First-principles data

Task: estimate the PBE0 result for Ca6SSe3Te2 in No. 12.
Answer: theoretical bandgap 3.2 eV

Task: estimate the GW (G0W0@r2SCAN) result for Sr3Mn2O7 in No. 139.
Answer: theoretical bandgap 2.6 eV

Q: What does HSE give for BaFeNiP2O8 in No. 146?
A: The theoretical bandgap is 0.0 eV.

Q: What does HISS give for TaNi6Cu in No. 187?
A: The theoretical bandgap is 0.0 eV.

Q: What does LAK give for YBiO3 in No. 148?
A: The theoretical bandgap is 3.2 eV.
Experimentally, YBiO3 (defective fluorite-type cubic, Fm-3m) has a smallest direct gap of 3.6 eV (film, spectroscopic ellipsometry and optical transmission).

Q: What does HISS+SOC give for IrCuNi2Al4 in No. 166?
A: The theoretical bandgap is 0.0 eV.

Task: estimate the PBE0 result for CdAsO2Cl in P21/m.
Answer: theoretical bandgap 4.5 eV

Q: What does r²SCAN give for Y3Os4Si12 in No. 64?
A: The theoretical bandgap is 0.0 eV.

Task: estimate the HSE result for YbGe(PO4)2 in No. 15.
Answer: theoretical bandgap 1.8 eV

Q: What does r²SCAN give for Mg2Pd3Si in No. 166?
A: The theoretical bandgap is 0.0 eV.

Task: estimate the TASK result for KB2BiO6 in No. 148.
Answer: theoretical bandgap 2.7 eV

Q: What does r2SCAN0+SOC give for Ag2CdSiSeTe3 in Cm?
A: The theoretical bandgap is 1.9 eV.